MgPb2Br5Cl (#8)
functional: r2SCAN+D3(BJ)
computed energy band gap: 3.43 eV

ordered Y2AgGa0.5Al0.5 (#166)
functional: r²SCAN
computed energy band gap: 0.00 eV

Pt4Ni3 (R3), spins ferromagnetic
functional: HSE12s
computed energy band gap: 0.00 eV

cubic boron antimonide
functional: HSE06
computed energy band gap: 1.23 eV

C4H8N2OS (#14)
functional: sX-LDA
computed energy band gap: 3.80 eV

Np2O2Br5 (#12)
functional: r2SCAN+U
computed energy band gap: 0.00 eV

ordered SrSi0.5Ge0.5O3 (#4)
functional: evGW@r2SCAN
computed energy band gap: 7.33 eV

Cd7BeS6Se2 (#156), +2% biaxial strain in the (11-20) plane, other dimensions held
functional: HSE06
computed energy band gap: 1.49 eV

ScZr2NbFe8 (#156)
functional: r2SCAN+rVV10
computed energy band gap: 0.00 eV

LiTlHfF6 (#163)
functional: r²SCAN
computed energy band gap: 5.94 eV

Sr3Sn2As4 (#14)
functional: HSE06
computed energy band gap: 1.22 eV

ZrTi5N4 (C2/m)
functional: HSE06
computed energy band gap: 0.00 eV

CaZn4S5 (I-4m2), on the lattice of CaZn4Se5
functional: HISS
computed energy band gap: 3.14 eV

TbFe6Ge6 (#71)
functional: r²SCAN
remark: 4f levels left out
computed energy band gap: 0.00 eV

Fe2PtH (#107)
functional: r²SCAN
computed energy band gap: 0.00 eV

Pt2Zn4GaSi (#187)
functional: TASK
computed energy band gap: 0.00 eV

TaOSe (#14)
functional: HSE06
computed energy band gap: 0.62 eV

barium magnesium fluoride (#36)
functional: r2SCANh
computed energy band gap: 9.06 eV
observed: optical gap = 9.5 eV (absorption onset from transmission and excitation spectra)

ordered Si0.75Ge0.25C (#38), at 6 GPa
functional: r2SCAN0
computed energy band gap: 3.76 eV

Ta2Co7 (#12)
functional: HSEsol
computed energy band gap: 0.00 eV

RbCuAsSe3 (#11)
functional: HSE06
computed energy band gap: 0.00 eV

Zn4In5RhV2O18 (#12)
functional: HSE06
computed energy band gap: 2.69 eV

KCuAu2S2 (#12)
functional: HSE06
computed energy band gap: 1.83 eV

TiS3 (Cmcm)
functional: HSEsol
computed energy band gap: 0.94 eV
observed: TiS3 (P21/m): band gap = 1.3 eV

Au3Cd4 (#71)
functional: PBEsol
computed energy band gap: 0.00 eV

Pb4Ru4O13 (#216)
functional: r²SCAN
computed energy band gap: 0.00 eV
observed: Pb2Ru2O6.5 (alloy, pyrochlore): band gap = 0 eV (metallic, no gap)

ordered In0.2Al0.8P0.8Sb0.2 (#160), -1.5% uniaxial strain along [11-20]
functional: GAM
computed energy band gap: 0.39 eV

WTiC2 (10-10) surface (#157), 5.9 Å film
functional: HISS
computed energy band gap: 0.00 eV

In(NH3)2F3 (#12)
functional: HSE06
computed energy band gap: 6.18 eV

rubidium hexafluorobismuthate (11-20) surface (#148), 3.9 Å film
functional: HSE06
computed energy band gap: 5.71 eV

Y3ScO6 (#206)
functional: HSE06
computed energy band gap: 5.40 eV

Mg2YAg (#216)
functional: PBEsol
computed energy band gap: 0.00 eV